stannous oxide [Cmce, #64] by r²SCAN+rVV10 -> CBM effective mass 0.33 m_e
Sr4Nb2O9 [P-1] by r2SCAN -> hole effective mass at 3° from the normal to the ac plane 9.4 m_e, m* of holes at 3° from the a-axis 22 m_e
SbHCl₆ [P1̄, #2] by r²SCAN+rVV10 -> formation energy relative to the convex hull 19 meV atom⁻¹, atomization energy per atom 2.45 eV per atom, mass density 2.86 g/cc, SOC-corrected formation energy -0.816 eV per atom
anatase titania [I4₁/amd, #141], nearest-neighbor V_O–V_Ti pair by HSE06 (remark: the host may rearrange around v_O–v_Ti(0); the host may rearrange around v_Ti(0)) -> binding energy E_b for neutral pair from neutral constituents (positive = bound) 4.72 eV
lithia [Fm3̄m, #225], +0.8% (110) biaxial strain by PBEsol (remark: without LO-TO splitting) -> highest-frequency Γ mode without LO–TO splitting 532 cm-1; vs expt.: unstrained Li2O (antifluorite, Fm-3m): highest zone-centre phonon 520 cm⁻¹ (powder, Raman spectroscopy)
Zn₂GaSiAs₄ [I4̄2m, #121] by r2SCAN -> average net Bader charge per Zn atom 0.55 e, average net Bader charge per Ga atom 0.74 e, average net Bader charge per Si atom 1.30 e, average net Bader charge per As atom -0.79 e
Ba3AlAs3 [Cmce] by r²SCAN+rVV10 -> average net Bader charge per Ba atom 1.32 e, average net Bader charge per Al atom 1.90 e, average net Bader charge per As atom -1.96 e
Ag₂CdGeTe₂Se₂ [C2, #5], +1.5% (100) biaxial strain by PET-OMAD-S (machine-learned potential) -> atomic volume 28.6 Å³/atom
C₆H₆ClCuNO₃ [P1̄, #2] by r²SCAN+rVV10 -> formation energy relative to the convex hull 192 meV atom⁻¹, atomization energy per atom 4.84 eV per atom, mass density 2.20 g/cc
strontium aluminum tantalate [R3̄, #148] by MACE-MPA-0+D3(BJ) (machine-learned potential) -> atomic volume 11.9 Å³/atom
Na₅TaO₅ [C2/c, #15] by r2SCAN -> bulk modulus B 62 GPa
Hf₂NiAs [P2₁/m, #11] by r2SCAN -> DOS at E_F 0.54 per eV per atom
AgMg₂AlTe₄ [I4̄2m, #121], V_Te by r²SCAN+rVV10 with HSE06 band edges -> ZPL energy for hole capture by the -1 charge state 1.90 eV, Franck-Condon shift d_FC for capture of a hole by a center of charge -1 0.36 eV, ⟨ħω⟩ (h⁺ capture, initial q = -1) 22 meV, lower limit of the Huang-Rhys parameter for hole capture at q = -1 16.5, classical NMP hole-capture barrier (initial charge state -1) 1.61 eV, E_em (radiative h⁺ capture, initial charge -1) 1.54 eV
Sc₄Ti₂In₃N₃ [C2/c, #15] by r2SCAN -> Sc 3d projected DOS at the Fermi level (states/eV per Sc atom) 0.49, Ti 3d projected DOS at the Fermi level (states/eV per Ti atom) 0.93, In 5s projected DOS at the Fermi level (states/eV per In atom) 0.038, In 5p projected DOS at the Fermi level (states/eV per In atom) 0.20, N 2p projected DOS at the Fermi level (states/eV per N atom) 0.043
rhombohedral barium titanium oxide by r2SCAN -> formation energy relative to the convex hull 0.0 meV atom⁻¹, atomization energy per atom 6.46 eV per atom, mass density 5.94 g/cc; vs expt.: BaTiO3 (P4mm): density 6.02 g/cm³ (300 K)
Mg₄PdAu₅ [C2/m, #12] by r2SCAN -> color coordinate L* 90, CIELAB a* 0.00, CIELAB yellow-blue coordinate b* 5, chroma (C*_ab) 5
AgAu2 [P-3m1] by r2SCAN -> color coordinate L* 90, CIELAB a* 2, CIELAB yellow-blue coordinate b* 19, chroma (C*_ab) 19
InBS₃ [P1̄, #2] by r²SCAN+rVV10 -> mass density 3.78 g/cc, E_hull (compound itself excluded from the hull) 20 meV atom⁻¹, atomization energy per atom 4.24 eV per atom
LiVTe₂ [P6₃/mmc, #194], +2% (0001) biaxial strain by r2SCAN -> frequency of the lowest Γ-point optical mode (negative values denote imaginary frequencies) 36.68 cm-1
Ba₄As₂Se [Pnma, #62], neutral V_Se by r2SCAN -> change in net spin moment caused by a single vacancy 0.00 μB
monoclinic zirconium oxide [P2₁/c, #14], nearest-neighbor Mg_Zr–Ti_Zr pair by HSE06 -> (2−/0) defect level above the top of the valence band 1.35 eV, (2−/0) defect level below the bottom of the conduction band 3.86 eV, (3−/2−) defect level above the top of the valence band 4.25 eV, (3−/2−) defect level below the bottom of the conduction band 0.95 eV
V₂O₃F₂ [P1̄, #2] by r²SCAN+U shifted to the HSE06 gap -> n at 589 nm along the indicatrix axis 15° from the crystallographic c axis 2.33, RI at 589 nm (vibration direction 33° from b) 2.50, 589 nm refractive index along an indicatrix axis inclined at 25° to a 2.73
BaSiO₃ (001) on InSe (0001) [P6₃/mmc] by r²SCAN+rVV10 -> work of separation 0.29 J m-2, shortest interfacial contact distance 3.18 angstrom, interfacial dipole energy -0.42 eV
FeSc₂Ge₂ [Immm, #71] by r2SCAN -> computed bandgap energy 0.00 eV
Bi₄O₇ [P1̄, #2], -2% (001) biaxial strain by r2SCAN -> low-frequency dielectric constant 34.3
LaMoN3 [Pm] by r2SCAN -> formation energy relative to the convex hull 12 meV atom⁻¹, atomization energy per atom 5.87 eV per atom, mass density 6.81 g/cc
Ba₂HfTiO₆ [P4mm, #99], electron carriers by HSE06+SOC -> maximum power factor per unit relaxation time (PF/τ) for Seebeck magnitudes ≥ 100 μV/K at 600 K 20 ×10¹⁰ W/(m K² s)
strontium dioxide [Immm, #71], under uniaxial strain of +2% in the [100] direction by r2SCAN -> frequency of the lowest Γ-point optical mode (negative values denote imaginary frequencies) 177.1 cm-1
Nb3WAl2C2 [P3m1], B substituting for C (next to 6 Nb), 1 in 8 by rev-vdW-DF2 -> density of states within about 0.4 eV of the Fermi energy 0.379 states/eV per atom
NaLiHSiB₃O₈ [P2₁/c, #14] by r2SCAN -> O 2p electron count per atom (filled states) 5.0, occupied O 2p band center relative to the valence band maximum -2.95 eV
Y₁.₅Gd₀.₅O₃ [Ia3̄, #206], substitutionally disordered alloy by r2SCAN -> enthalpy of formation -3.83 eV per atom
Li₂CaThTe₄ [P2/m, #10] by r²SCAN+rVV10 -> occupied Te 5p band center relative to the valence band maximum -1.66 eV